When B2 caesium iodide is calculated with LDA, the shear modulus (Hill average) is 10.04 GPa, the Young's modulus (Hill average) is 25.14 GPa, the elastic constant C11 is 29.47 GPa, the elastic constant C12 is 10.64 GPa and the elastic constant C44 is 10.47 GPa. As measured, CsI (Pm-3m) has a shear modulus of 7.2 GPa, a Young's modulus of 18 GPa (cubic, polycrystal, 293 K), a C11 of 24.5 GPa (CsCl type, single crystal, 298 K), a C12 of 6.7 GPa (CsCl type, single crystal, 298 K) and a C44 of 6.44 GPa (CsCl type, single crystal, 286 K, adiabatic).
When CaPb2P2 (P-3m1) is calculated with GGA-PBEsol, the shear modulus (Hill average) is 19.46 GPa, the Young's modulus (Hill average) is 49.10 GPa, the elastic constant C11 is 82.62 GPa, the elastic constant C12 is 27.26 GPa, the elastic constant C13 is 16.82 GPa and the elastic constant C33 is 42.45 GPa.
We ran MACE-MPA-0 (machine-learned potential) on the molybdenum ruthenium nitride MoRuN2 (C2/c) and found that its shear modulus (Hill average) is 125.0 GPa, its Young's modulus (Hill average) is 333.2 GPa, its highest zone-centre vibration of the computed cell is 476.7 cm⁻¹, its Poisson's ratio (Hill average) is 0.333, its longitudinal speed of sound in a polycrystal is 7.192 km/s and its transverse speed of sound in a polycrystal is 3.599 km/s.
When A15 Mo3Ga is calculated with PET-OMAD-S (machine-learned potential), the shear modulus (Hill average) is 122.3 GPa, the Young's modulus (Hill average) is 311.8 GPa, the elastic constant C11 is 444.1 GPa, the elastic constant C12 is 124.2 GPa, the elastic constant C44 is 102.1 GPa and the Poisson's ratio (Hill average) is 0.275.
When indium(III) antimonide-I is calculated with GGA-PBEsol, the shear modulus (Hill average) is 19.81 GPa, the Young's modulus (Hill average) is 51.44 GPa, the elastic constant C11 is 60.28 GPa, the elastic constant C12 is 33.74 GPa, the elastic constant C44 is 25.91 GPa and the highest zone-centre vibration of the computed cell is 171.2 cm⁻¹. In experiments on InSb (F-43m), the shear modulus is 23 GPa (isotropic average), the Young's modulus is 61.9 GPa (zincblende, isotropic polycrystal average), the C11 is 66.69 GPa (single crystal, 300 K), the C12 is 36.5 GPa (single crystal, 298 K, adiabatic) and the C44 is 30.2 GPa (ZnS type, single crystal, adiabatic).
We ran GGA-PBEsol on hexagonal diamond elemental silicon and found that its shear modulus (Hill average) is 60.97 GPa, its Young's modulus (Hill average) is 150.2 GPa, its elastic constant C11 is 185.7 GPa, its elastic constant C12 is 53.46 GPa and its elastic constant C13 is 37.83 GPa. In experiments on Si (Fd-3m), the shear modulus is 64.1 GPa and the Young's modulus is 160 GPa (300 K, nominal value).
When zircon-type lutetium vanadate (at a pressure of 6 GPa) is calculated with PET-OMAD-S (machine-learned potential), the shear modulus (Hill average) is 50.76 GPa, the Young's modulus (Hill average) is 138.6 GPa, the elastic constant C11 is 285.8 GPa, the elastic constant C12 is 117.2 GPa, the elastic constant C13 is 105.2 GPa and the elastic constant C33 is 309.8 GPa.
We ran PET-OMat-S (machine-learned potential) on GaAl2BN4 (I-42m) and found that its shear modulus (Hill average) is 145.4 GPa, its Young's modulus (Hill average) is 355.8 GPa, its elastic constant C11 is 343.9 GPa, its elastic constant C12 is 151.4 GPa, its elastic constant C13 is 151.3 GPa and its elastic constant C33 is 336.1 GPa.
We ran GGA-PBEsol on CuAu-ordered Ga2PAs (P-4m2) ((001)-plane biaxial strain: -2%) and found that its shear modulus (Hill average) is 48.26 GPa, its Young's modulus (Hill average) is 121.8 GPa, its elastic constant C11 is 163.2 GPa, its elastic constant C12 is 31.90 GPa and its elastic constant C13 is 59.87 GPa.
When B2 RuAl (Pm-3m) (at 6 GPa) is calculated with PET-OMAD-S (machine-learned potential), the shear modulus (Hill average) is 108.1 GPa, the Young's modulus (Hill average) is 280.5 GPa, the elastic constant C11 is 334.2 GPa, the elastic constant C12 is 179.5 GPa, the elastic constant C44 is 135.2 GPa and the Poisson's ratio (Hill average) is 0.298. As measured, RuAl (Pm-3m) at ambient pressure has a shear modulus of 106 GPa (polycrystal, experimental column of Table 8), a Young's modulus of 267 GPa and a Poisson's ratio of 0.28 (polycrystal, experimental column of Table 8).
When the scandium yttrium aluminum nitride ScY2AlN4 (Cmmm) is calculated with PET-OMAD-S (machine-learned potential), the shear modulus (Hill average) is 115.4 GPa, the Young's modulus (Hill average) is 283.0 GPa, the Poisson's ratio (Hill average) is 0.227, the longitudinal speed of sound in a polycrystal is 7.973 km/s, the transverse speed of sound in a polycrystal is 4.741 km/s and the elastic Debye temperature is 675.8 K.
We ran GGA-PBEsol on rutile GeO2 (P42/mnm) (+1.5% biaxial strain in the (001) plane) and found that its shear modulus (Hill average) is 126.5 GPa, its Young's modulus (Hill average) is 313.1 GPa, its elastic constant C11 is 252.0 GPa, its elastic constant C12 is 129.5 GPa and its elastic constant C13 is 149.3 GPa. Measurements on unstrained GeO2 (P42/mnm) find a C11 of 337.2 GPa (single crystal, ultrasonics) and a C13 of 187.4 GPa (single crystal, ultrasonics). Measurements on unstrained GeO2 (rutile structure, P42/mnm) find a C12 of 188.2 GPa (298 K). Measurements on unstrained GeO2 (tetragonal, P42/mnm) find a shear modulus of 150 GPa and a Young's modulus of 378 GPa (isotropic average).
We ran MACE-MPA-0+D3(BJ) (machine-learned potential) on B3N2P (I-4m2) (remark: doubtful: it relaxed to a cell whose proportions differ from the given one's by over 8%) and found that its shear modulus (Hill average) is 137.1 GPa, its Young's modulus (Hill average) is 344.6 GPa, its elastic constant C11 is 392.5 GPa, its elastic constant C12 is 110.5 GPa, its elastic constant C13 is 179.7 GPa and its elastic constant C33 is 415.4 GPa.
We ran PET-OMat-S (machine-learned potential) on rock-salt LaAs (Fm-3m) and found that its shear modulus (Hill average) is 36.07 GPa, its Young's modulus (Hill average) is 90.76 GPa, its elastic constant C11 is 144.2 GPa, its elastic constant C12 is 21.71 GPa and its elastic constant C44 is 24.94 GPa.
We ran SevenNet-l3i5 (machine-learned potential) on face-centered cubic iridium and found that its shear modulus (Hill average) is 122.7 GPa, its Young's modulus (Hill average) is 329.9 GPa, its elastic constant C11 is 461.6 GPa, its elastic constant C12 is 300.5 GPa, its elastic constant C44 is 162.6 GPa and its Poisson's ratio (Hill average) is 0.345. In experiments on Ir (Fm-3m), the shear modulus is 200 GPa, the Young's modulus is 520 GPa (291 K), the C11 is 580 GPa (single crystal, 300 K), the C12 is 242 GPa (single crystal, 300 K), the C44 is 256 GPa (single crystal, 300 K) and the Poisson's ratio is 0.26 (fcc, 293 K).
We ran PET-OMAD-S (machine-learned potential) on Pt5AlP (P4/mmm) and found that its shear modulus (Hill average) is 78.05 GPa, its Young's modulus (Hill average) is 210.4 GPa, its elastic constant C11 is 316.6 GPa, its elastic constant C12 is 202.7 GPa, its elastic constant C13 is 173.5 GPa and its elastic constant C33 is 343.3 GPa.
We ran PET-OMAD-S (machine-learned potential) on the strontium palladium phosphide SrPd2P2 (Fmmm) and found that its shear modulus (Hill average) is 53.45 GPa, its Young's modulus (Hill average) is 138.5 GPa, its elastic constant C11 is 174.2 GPa, its elastic constant C12 is 67.89 GPa, its elastic constant C13 is 86.57 GPa and its elastic constant C33 is 191.0 GPa.
When Hg4SeTe3 (P-4m2) is calculated with Stillinger-Weber (force field), the shear modulus (Hill average) is 15.21 GPa, the Young's modulus (Hill average) is 40.96 GPa, the elastic constant C11 is 66.61 GPa, the elastic constant C12 is 29.76 GPa, the elastic constant C13 is 36.85 GPa and the elastic constant C33 is 59.39 GPa.
We ran PET-OMAD-S (machine-learned potential) on alpha′-Ag3In (Pm-3m) (at 5 GPa) and found that its shear modulus (Hill average) is 27.47 GPa, its Young's modulus (Hill average) is 76.80 GPa, its elastic constant C11 is 141.4 GPa, its elastic constant C12 is 116.9 GPa, its elastic constant C44 is 46.71 GPa and its Poisson's ratio (Hill average) is 0.398. Experiment gives Ag3In (alloy, P63/mmc) at ambient pressure a Young's modulus of 82.3 GPa (303 K, nanoindentation).
When zinc blende aluminium antimonide is calculated with PET-OMAD-S (machine-learned potential), the shear modulus (Hill average) is 29.28 GPa, the Young's modulus (Hill average) is 72.87 GPa, the elastic constant C11 is 74.31 GPa, the elastic constant C12 is 34.05 GPa, the elastic constant C44 is 37.65 GPa and the highest zone-centre vibration of the computed cell is 339.8 cm⁻¹. Experiment gives it a shear modulus of 32.5 GPa (isotropic average), a Young's modulus of 79.4 GPa (zincblende, isotropic polycrystal average), a C11 of 89.4 GPa (300 K), a C12 of 44.27 GPa (single crystal, 300 K) and a C44 of 41.6 GPa (300 K).
When TaP (I41md) (at 2 GPa) is calculated with GGA-PBEsol, the shear modulus (Hill average) is 123.8 GPa, the Young's modulus (Hill average) is 314.6 GPa, the elastic constant C11 is 381.2 GPa, the elastic constant C12 is 192.2 GPa, the elastic constant C13 is 154.0 GPa and the elastic constant C33 is 310.5 GPa.
We ran GGA-PBEsol on rock salt lead(II) selenide and found that its shear modulus (Hill average) is 30.40 GPa, its Young's modulus (Hill average) is 76.78 GPa, its elastic constant C11 is 138.7 GPa, its elastic constant C12 is 11.56 GPa, its elastic constant C44 is 17.63 GPa and its highest zone-centre vibration of the computed cell is 88.98 cm⁻¹. In the lab, PbSe (Fm-3m) shows a shear modulus of 25.3 GPa (300 K, from measured sound speeds, ultrasonic pulse-echo), a Young's modulus of 64.8 GPa, a C11 of 124 GPa (300 K), a C12 of 19.3 GPa (300 K) and a C44 of 15.9 GPa (300 K).
When half-Heusler LuNiSb is calculated with PET-OMAD-S (machine-learned potential), the shear modulus (Hill average) is 54.23 GPa, the Young's modulus (Hill average) is 139.2 GPa, the elastic constant C11 is 205.4 GPa, the elastic constant C12 is 57.98 GPa, the elastic constant C44 is 44.07 GPa and the Poisson's ratio (Hill average) is 0.283.
When B2 PdBe (Pm-3m) is calculated with PET-OMAD-S (machine-learned potential), the shear modulus (Hill average) is 66.63 GPa, the Young's modulus (Hill average) is 177.3 GPa, the elastic constant C11 is 239.0 GPa, the elastic constant C12 is 142.2 GPa, the elastic constant C44 is 82.56 GPa and the Poisson's ratio (Hill average) is 0.331.
We ran MACE-MPA-0 (machine-learned potential) on InAlO3 (Cm) and found that its shear modulus (Hill average) is 39.03 GPa, its Young's modulus (Hill average) is 102.1 GPa, its highest zone-centre vibration of the computed cell is 690.5 cm⁻¹, its Poisson's ratio (Hill average) is 0.308, its longitudinal speed of sound in a polycrystal is 5.133 km/s and its transverse speed of sound in a polycrystal is 2.702 km/s.
We ran optB88-vdW on wurtzite cadmium(II) telluride (P6_3mc) and found that its shear modulus (Hill average) is 10.43 GPa, its Young's modulus (Hill average) is 28.72 GPa, its elastic constant C11 is 52.92 GPa, its elastic constant C12 is 35.90 GPa and its elastic constant C13 is 27.26 GPa. As measured, CdTe (F-43m) has a shear modulus of 14.2 GPa and a Young's modulus of 36.5 GPa.
We ran GGA-PBEsol on sphalerite (zinc(II) sulfide) and found that its shear modulus (Hill average) is 34.57 GPa, its Young's modulus (Hill average) is 90.62 GPa, its elastic constant C11 is 107.6 GPa, its elastic constant C12 is 65.78 GPa, its elastic constant C44 is 48.40 GPa and its Poisson's ratio (Hill average) is 0.311. In experiments on it, the shear modulus is 31.2 GPa (β), the Young's modulus is 74.5 GPa (zinc blende), the C11 is 101 GPa (zincblende), the C12 is 64.6 GPa (cubic), the C44 is 44.6 GPa (sphalerite, single crystal, 298 K) and the Poisson's ratio is 0.28 (multispectral grade).
We ran MACE-MPA-0 (machine-learned potential) on Ti2CO (R-3m) and found that its shear modulus (Hill average) is 117.7 GPa, its Young's modulus (Hill average) is 298.1 GPa, its elastic constant C11 is 391.2 GPa, its elastic constant C12 is 128.8 GPa, its elastic constant C13 is 124.2 GPa and its elastic constant C33 is 377.8 GPa.
When the Pd-Cu-Sn compound Pd3Cu3Sn2 (P-6m2) is calculated with MACE-MPA-0 (machine-learned potential), the shear modulus (Hill average) is 38.69 GPa, the Young's modulus (Hill average) is 104.3 GPa, the elastic constant C11 is 158.6 GPa, the elastic constant C12 is 86.08 GPa, the elastic constant C13 is 86.55 GPa and the elastic constant C33 is 192.3 GPa.
When Ca2TeSe (P4/mmm) is calculated with PET-MAD-S 1.6 (machine-learned potential), the shear modulus (Hill average) is 30.58 GPa, the Young's modulus (Hill average) is 74.46 GPa, the energy of mixing from CaTe and CaSe in the Fm-3m structure is 42.95 meV/atom, the Poisson's ratio (Hill average) is 0.217, the longitudinal speed of sound in a polycrystal is 4.578 km/s and the transverse speed of sound in a polycrystal is 2.751 km/s.
We ran GGA-PBEsol on Rb2IF (P4/mmm) and found that its shear modulus (Hill average) is 7.00 GPa, its Young's modulus (Hill average) is 17.87 GPa, its highest zone-centre vibration of the computed cell is 128.6 cm⁻¹, its Poisson's ratio (Hill average) is 0.277, its longitudinal speed of sound in a polycrystal is 2.608 km/s and its transverse speed of sound in a polycrystal is 1.449 km/s.
We ran PBE+D3(BJ) on SiC (Cmmm) (+6.75% shear strain between [010] and [100]) and found that its shear modulus (Hill average) is 56.92 GPa, its Young's modulus (Hill average) is 146.3 GPa, its energy relative to the unstrained cell is 2.749 meV/atom, its shear stress is 0.971 GPa and its Poisson's ratio (Hill average) is 0.286. When SiC (α (mainly 6H), P63mc) is measured, the Poisson's ratio is 0.16 (ceramic, pressureless sintered with B, residual graphite, density 3.163 g/cm3, ultrasonic wave speeds). When unstrained SiC (phase not stated) is measured, the shear modulus is 169 GPa (296 K, listed among synthetic fibers) and the Young's modulus is 480 GPa (fibre).